Experimental results

Li3Fe2P3O12 (R-3, hexagonal axes, Z = 6, diffraction) was studied experimentally, and its unit cell volume equals 1340 Å³.

Cd4GeSe6 (Cc, 44 atoms per cell, 293 K, diffraction) was studied experimentally, and its unit cell volume equals 1160 Å³.

As measured, NaHf2CuSe5 (Cmcm, Z = 4, diffraction) is found to have a unit cell volume of 831 Å³.

As measured, Al2Si2Pb2O9 (Pbcn, Z = 4, diffraction) is found to have a unit cell volume of 718 Å³.